Calculated properties

Q: What does r2SCAN meta-GGA give for epsilon-Bi<sub>2</sub>O<sub>3</sub> (#56) ((100) plane strained biaxially by -1.5%)?
A: The lattice parameter b is 12.50 Å, the c-axis length is 5.519 Å, the ρ is 8.610 g/cc, the mean nearest-neighbour distance is 2.110 Å, the minimum first-shell coordination distance d<sub>min</sub> of Bi is 2.093 Å and the maximum distance from Bi to its first-shell neighbors is 2.521 Å.
Experiment gives Bi2O3 (Pccn) a = 4.955, b = 12.73, c = 5.585 Å (293 K, diffraction, on the paper's own axes). Experiment gives unstrained Bi2O3 (α (bismite), P21/c) a density of 9.371 g/cm³ (298 K, X-ray density).